Simulation summary

At the r²SCAN level, Ba2Zr3O8 [C2/m, no. 12] (600 K) shows a κph ∥ a of 2.0 W m-1 K-1, a lattice thermal conductivity along [010] of 2.5 W m-1 K-1 and a κ_lat (c axis) of 3.0 W m-1 K-1.

At the r²SCAN level, Zr2SnC MAX phase shows an average self-force constant of Zr of 221 N/m, an average self-force constant of Sn of 98 N/m and an average self-force constant of C of 198 N/m.

According to HSE12s, EuAgSF [P4/nmm, no. 129] (remark: without LO-TO splitting) has a highest phonon wavenumber at q = 0 (without LO–TO splitting) of 314 cm-1.

According to r²SCAN, BaAlGeH [P3m1, no. 156] (remark: signs depend on the cell's orientation) has a SHG coefficient d33 of 277 pm/V, a SHG coefficient d31 of 55.5 pm/V and a SHG coefficient d22 of 17.1 pm/V.

According to r²SCAN with HSE06's shift, amorphous indium tin gallium oxide (Sn/(In+Sn+Ga) = 0.3, Ga/(In+Sn+Ga) = 0.14) (remark: a learned potential made the glass) has an optical constant n at 633 nm of 2.100.

At the r²SCAN level, the (2 1 0) NiIrSi surface [F-43m, no. 216] (ISPIN = 1) shows a surface energy σ of 2.21 J/m².

According to evGW0@PBEsol, Ba2TiGeO6 [P4/mmm, no. 123] (using the Ba2ZrGeO6 cell parameters) has a calculated smallest valence-to-conduction band gap at the same k-point of 3.783 eV and an optical transition energy (median) of 9.225 eV.

At the r²SCAN+U level, Ba2AcUO6 [P21/c, no. 14] shows a Ba-site Vzz of -9.21 ×10²¹ V/m², a Ba quadrupolar asymmetry parameter ηQ of 0.16, a modulus of the barium nuclear quadrupole coupling e²Qq/h of 52.5 MHz, a position of the highest-frequency peak in the barium NQR spectrum of 26.4 MHz, an Ac-site Vzz of 10.9 ×10²¹ V/m² and an Ac quadrupolar asymmetry parameter ηQ of 0.15.

At the r²SCAN+rVV10 level, Ca3YSe4 [Cmmm] shows a ρλ along the worst axis of 33.4 ×10⁻¹⁶ Ω m².

According to r²SCAN, BaPdV2O8 [P-3, no. 147] (600 K) has a κph ∥ a of 1.7 W m-1 K-1, a lattice thermal conductivity along [010] of 1.7 W m-1 K-1 and a κ_lat (c axis) of 1.2 W m-1 K-1.

At the PBEsol+DMFT level, CrSbF6 [R-3, no. 148] shows a max. long-lived d moment (PM state) of 2.949 μB and a largest instantaneous d-shell moment m_inst of 3.034 μB.

According to r²SCAN with HSE06 band edges, a neodymium atom occupying a gallium lattice site in ordered Ga0.5Al1.5O3 [P-1, no. 2] (at the defect's most favorable μ limit) has a charge-state +1 formation energy (EF at the VB maximum) of 2.34 eV and a charge-state 0 formation energy (EF at the VB maximum) of 3.39 eV.

According to r²SCAN+rVV10, TaBr2F2 [Immm, no. 71] has an electron effective mass for density of states calculations of 5.3 m_0, an electron effective density of states (Nc) at 300 K of 3e+20 cm⁻³, an energy of the next conduction band above the lowest one of 0.34 eV, a valence-band hole effective mass of 4.5 m_0, a density of states effective mass of holes of 10 m_0 and a NV (300 K) of 8.1e+20 cm⁻³.

According to DD-RSH-CAM with spin-orbit coupling, ordered In0.5Ga1.5O3 [P-1, no. 2] has a calculated band gap Eg of 5.24 eV. Measurements on In0.5Ga1.5O3 (alloy) find a band gap of 4.55 eV (PLD film).

According to r²SCAN, LaYCu [I4mm, no. 107] has a La-site Vzz of -10.3 ×10²¹ V/m², a La quadrupolar asymmetry parameter ηQ of 0.00, a modulus of the lanthanum nuclear quadrupole coupling e²Qq/h of 51.1 MHz, a position of the highest-frequency peak in the lanthanum NQR spectrum of 10.9 MHz, an Y-site Vzz of 2.51 ×10²¹ V/m² and an Y quadrupolar asymmetry parameter ηQ of 0.00.

According to r²SCAN+rVV10, MoO3(100) with a CuPd(110) overlayer has an interfacial distance of 1.83 Å.

At the GGA-PBEsol level, Ruddlesden-Popper K3Zn2F7 shows a calculated smallest valence-to-conduction band gap at the same k-point of 5.392 eV.

According to r²SCAN, Sc2Pd4Sn3 [P-3m1, no. 164] has a density of states at the Fermi level of 0.44 per eV per atom.

According to r²SCAN, La2CrPd3As4 [P-4m2, no. 115] has a saturation magnetisation μ_0M_s of 0.23 T and a spin polarization P at the Fermi energy of 15 %.

At the r²SCAN level, Zr3FeC [Cmcm, no. 63] shows a cell volume per atom of 17.2 Å³ per atom.

According to HISS, Ba2CdGa2O6 [C2/m, no. 12] has a lowest q = 0 optical phonon frequency ν_opt (minus sign if imaginary) of -48.06 cm-1.

According to r²SCAN+U, Fe2(SeO3)3 [P63/m] (at 600 K) has a median mean free path (MFP) of heat-conducting phonons of 12 nm, a median group speed of heat-conducting phonon modes of 2.3 km/s and a median lifetime of the phonons responsible for heat conduction of 5.6 ps.

At the HSE06 + SOC level, p-type carriers in Pb2As3O6Br [P21/m, no. 11] shows a maximum S²σ/τ at 300 K of 6.1 ×10¹⁰ W/(m K² s), a maximum S²σ/τ at 600 K of 10 ×10¹⁰ W/(m K² s) and a maximum S²σ/τ at 900 K of 13 ×10¹⁰ W/(m K² s).

At the r²SCAN level, Sn [P6/mmm] (remark: metallic, and in good metals electrons carry most of the heat) shows a K/μ of 2.09, a P-wave velocity VP of 3.51 km/s, a transverse sound velocity of 1.90 km/s, an average sound velocity of 2.12 km/s, a Debye characteristic temperature of 209 K and a minimum lattice thermal conductivity κ_min of 0.45 W m-1 K-1. In experiments on Sn (I41/amd), the longitudinal speed of sound is 3.32 km/s (298 K) and the transverse speed of sound is 1.67 km/s (polycrystal, 295 K). In experiments on Sn (white), the Debye temperature is 200 K (low temperature limit).

At the HSE06 level, BaY2CrN4 [Cmcm, no. 63] shows a calculated minimum vertical gap between the valence and conduction bands of 0.87 eV.

At the r²SCAN level, amorphous Ti60Ta31Ba9 oxide (remark: a learned potential made the glass) shows a static dielectric constant of 23.716.

According to r²SCAN+rVV10, Fddd Ag2SeO4(001) with a P63/mmc Ta2AlC(0001) overlayer (remark: this method failed a lab check: work of separation) has an ideal work of separation (W_sep) of 5.53 J/m².

At the HSE06 level, beta-Ge3N4 shows a magnetic moment per atom of 0.00 Bohr magnetons per atom.

At the r²SCAN level, Y2CuInS4 [Cmcm, no. 63] shows a distance to the convex hull of 50 meV/atom, a cohesive energy (E_coh) of 4.93 eV/atom and a density ρ of 4.42 g/cm3.

At the r²SCAN+U level, AgV6O15 [Cm, no. 8] shows a cell volume per atom of 11.8 Å³ per atom.

According to GW (G0W0 from r²SCAN), CuCoP2O7 [P1, no. 1] has a calculated minimum vertical gap between the valence and conduction bands of 2.32 eV, a calculated band gap in the presence of spin-orbit coupling of 2.28 eV, a spectral weight of the quasiparticle peak at the VBM of 0.64 and a Z factor at the conduction band edge of 0.63.

At the r²SCAN level, SrEuHg4Sn4 [P4mm, no. 99] shows a degree of spin polarisation around EF of 10.19 % and a largest atomic spin magnetic moment of 6.600 μB.